| crystal | space group | experiment | theory | remark | formation energy [eV per atom] |
|---|---|---|---|---|---|
| rhombohedral Ag<sub>3</sub>AuSe<sub>2</sub> | R32 | Ag3AuSe2 (I4132): formation enthalpy -77.17 kJ/mol (powder, 298.15 K, EMF of solid-state galvanic cells) | optB86b-vdW | doubtful: it includes the strain energy of another functional's geometry | 0.00 |
| tetragonal Co<sub>2</sub>MoSi<sub>2</sub>Ti | I-42d | - | r²SCAN+rVV10 | - | -0.56 |
| LaInO | P4/nmm | - | r2SCAN | - | -2.24 |
| orthorhombic Ga<sub>2</sub>Se<sub>2</sub>Te | Imm2 | - | HSE06+D3 | - | -0.56 |